First-principles data

[r2SCAN+U] F5 O7 V4 [C2]: volume = 12.0 Å³/atom
[r2SCAN] MgGa2SnO6 [R3]: dimensionless Fröhlich coupling strength for electrons = 1.26, electron-polaron binding energy Eb = 98 meV, electron effective mass including polaronic renormalisation = 0.35 m_0, average LO phonon energy = 77 meV
[PBEsol] C1 N2 Ti3 [P-3m1]: ΔEf = -1.61 eV atom⁻¹
[r2SCAN] MnFe3Si4 [R3]: ΔEf = -0.28 eV atom⁻¹
[PET-OMat-S (machine-learned potential)] Ge1 Se2 Sn2 Te1 [Fmm2]: ΔEf = -0.31 eV atom⁻¹
[r2SCAN] Li2SrSnS4 [I-42m] (remark: signs depend on the cell's orientation): piezoelectric coefficient d14 = -9.0 pC/N, piezoelectric coefficient d36 = -26.3 pC/N
[r2SCAN] hexagonal PtPb: volume = 22.3 Å³/atom [experiment: volume 21.49 Å³/atom (diffraction)]
[G0W0+BSE] C1 Mg1 N2 [R-3m], +1% biaxial strain in the (0001) plane: Eb (lowest direct exciton) = 1.363 eV, n_BSE(589 nm) = 1.840
[r2SCAN] Ga4 O3 [P2_1/c]: calculated density = 5.16 g/cm³, decomposition energy (negative if stable) = 23 meV per atom, cohesive energy Ec = 4.33 eV atom⁻¹, electronic DOS g(EF) = 0.05 per eV per atom
[r2SCAN with HSE06 band edges] ferroelectric LiTaO3, Cl interstitial (Cl_i): emission FWHM at room temperature for electron capture in charge state 0 = 0.79 eV
[r2SCAN with HSE06 band edges] SrAl2GeO6 [C2/c], Ni on Al's site: 300 K emission peak width (FWHM) for capture of a VBM hole by the -1 charge state = 0.71 eV
[r2SCAN+rVV10] Cd1 Gd2 S4 [Fd-3m]: energy offset ΔE to the next same-spin valence band = 0.00 eV
[r2SCAN+rVV10] Ag1 As1 In2 Se2 [I-4m2]: 4d orbital population per Ag atom (occupied states) = 9.8, DOS-weighted average of E − E_VBM over occupied Ag 4d states = -3.31 eV, 5s orbital population per In atom (occupied states) = 1.0, DOS-weighted average of E − E_VBM over occupied In 5s states = -6.18 eV, 5p orbital population per In atom (occupied states) = 1.6, 4s orbital population per As atom (occupied states) = 1.5
[r2SCAN+rVV10] Br7 Pa3 Te1 [P3m1]: ΔE_hull = 85 meV per atom, cohesive energy Ec = 4.50 eV atom⁻¹, calculated density = 6.35 g/cm³, heat of formation with spin-orbit effects included = -1.445 eV atom⁻¹
[HSE06] Be1 Ge1 Na2 Se4 [I-4]: calculated energy gap = 2.95 eV
[r2SCAN] Ti6ON5 [C2/m] (remark: metallic, and in good metals electrons carry most of the heat): electron thermal conductivity ke at room temperature (WF law) = 20 W m-1 K-1, bulk-to-shear modulus ratio = 1.58, longitudinal sound velocity = 9.72 km/s, transverse sound velocity = 5.70 km/s, average sound velocity = 6.32 km/s, TD = 886 K, lower limit of lattice thermal conductivity = 2.6 W m-1 K-1